At the r2SCAN level, Cr$_2$ZrS$_4$ [C2/m] shows a Cr magnetic moment of 3.05 Bohr magnetons and a Zr magnetic moment of 0.27 Bohr magnetons.

At the r2SCAN level, FePd$_6$Cu$_2$ [C2/m] shows a Fe magnetic moment of 3.54 Bohr magnetons and a Cu magnetic moment of 0.05 Bohr magnetons.

According to r2SCAN, CaLa2Ni9 [R-3m] has a Ca magnetic moment of -0.03 Bohr magnetons and a La magnetic moment of -0.06 Bohr magnetons.

According to r2SCAN, MoRh2Al8 [Immm] has a Mo magnetic moment of 0.40 Bohr magnetons.

Experiment gives FePt (P4/mmm) an ordered moment of 2.8 μB (for Fe). At the r2SCAN level, iron platinum (FePt) [I4$_1$/amd] shows a Fe magnetic moment of 3.28 Bohr magnetons and a Pt magnetic moment of 0.46 Bohr magnetons.

According to r2SCAN+U, LaAg$_2$CuF$_8$ [P$\bar{1}$] has an Ag magnetic moment of -0.32 Bohr magnetons and a Cu magnetic moment of 0.77 Bohr magnetons.

At the r2SCAN level, Y2Mn5B4 [Fmmm] shows an Y magnetic moment of -0.14 Bohr magnetons and a B magnetic moment of -0.18 Bohr magnetons.

At the r2SCAN+rVV10 level, RbSrNpBr$_6$ [P$\bar{3}$1c] shows a Np magnetic moment of 3.76 Bohr magnetons.

According to r2SCAN+rVV10, Rb$_3$Cr$_2$NpSe$_6$ [C2/m] has a Cr magnetic moment of 3.10 Bohr magnetons and a Np magnetic moment of 3.61 Bohr magnetons.

According to r2SCAN, VMnFe$_6$ [Pm$\bar{3}$] has a V magnetic moment of -1.53 Bohr magnetons, a Mn magnetic moment of -3.05 Bohr magnetons and a Fe magnetic moment of 2.73 Bohr magnetons.

At the r2SCAN level, NiAlS2 [I212121] shows a Ni magnetic moment of 0.91 Bohr magnetons.

According to r2SCAN, MnPd$_2$Cu [Fm$\bar{3}$m] has a Mn magnetic moment of 4.12 Bohr magnetons and a Pd magnetic moment of 0.20 Bohr magnetons.

At the r2SCAN level, Rb$_2$AgEuF$_6$ [P$\bar{1}$] shows an Ag magnetic moment of -0.06 Bohr magnetons and a Eu magnetic moment of 5.95 Bohr magnetons.

According to r2SCAN, TaCrMnGa [F$\bar{4}$3m] has a Ta magnetic moment of -0.40 Bohr magnetons, a Cr magnetic moment of 2.46 Bohr magnetons, a Mn magnetic moment of 1.00 Bohr magnetons and a Ga magnetic moment of -0.05 Bohr magnetons.

At the r2SCAN+rVV10 level, Cs$_2$YUSe$_4$ [P2/m] shows a U magnetic moment of 2.67 Bohr magnetons.

According to r2SCAN, BaScOsO$_6$ [P312] has an Os magnetic moment of 0.45 Bohr magnetons and an O magnetic moment of 0.04 Bohr magnetons.